PET-OMAD-S (machine-learned potential) predicts that MgGeN₂ (magnesium germanium nitride) in R3̄m, no. 166 (uniaxial strain ε = -1% along [112̄0]) has a mean atomic volume of 9.4 Å³ per atom.
PET-OMAD-S (machine-learned potential) gives W₃Ge in P4/mmm, no. 123 a mean atomic volume of 15.3 Å³ per atom.
DFT-r2SCAN predicts that KBS₂ (potassium metathioborate) in R3̄c, no. 167 has a mean atomic volume of 24.9 Å³ per atom. Experimentally, it has a volume of 24.41 Å³/atom (diffraction).
DFT-r2SCAN predicts that Cs3TlF6 in I4/mmm has a mean atomic volume of 24.4 Å³ per atom. When it is measured, the volume is 22.22 Å³/atom (diffraction).
PET-OMAD-S (machine-learned potential) predicts that MgSnTe₂ in R3̄m, no. 166 has a mean atomic volume of 28.4 Å³ per atom.
DFT-PBEsol gives SrPt₄Bi₆ in C2/c, no. 15 a mean atomic volume of 26.8 Å³ per atom.
r²SCAN+U+rVV10 gives Fr₂WI₆ in Fm3̄m, no. 225 a mean atomic volume of 42.8 Å³ per atom.
r²SCAN+rVV10 predicts that K₂TlTaTe₄ in I4̄, no. 82 has a mean atomic volume of 41.5 Å³ per atom.
r²SCAN+D3(BJ) predicts that Ir₄Se₃SF₄ in R3m, no. 160 has a mean atomic volume of 16.8 Å³ per atom.
HSE06+D3(BJ) predicts that C₆H₂B₂Cl₂O₄ in P1̄, no. 2 (external pressure of 1 GPa) has a mean atomic volume of 12.1 Å³ per atom. In the lab, C6H2B2Cl2O4 (P-1) at ambient pressure shows a volume of 13.04 Å³/atom (100 K, diffraction).
DFT-r2SCAN predicts that L12 Pd₃Pb has a mean atomic volume of 17.0 Å³ per atom. As measured, it has a volume of 16.16 Å³/atom (diffraction).
r²SCAN+rVV10 predicts that BaCuAsS4 in I-4 has a mean atomic volume of 26.3 Å³ per atom.
DFT-r2SCAN gives Nd₂MnGa₆ in Fm3̄m, no. 225 a mean atomic volume of 19.5 Å³ per atom.
r²SCAN+rVV10 predicts that KNa₃U₂Se₆ in C2/m, no. 12 has a mean atomic volume of 27.1 Å³ per atom.
DFT-r2SCAN gives Li₄PtRuO₆ in C2, no. 5 a mean atomic volume of 9.1 Å³ per atom.
DFT-r2SCAN gives LiHfON in P4/mmm a mean atomic volume of 10.2 Å³ per atom.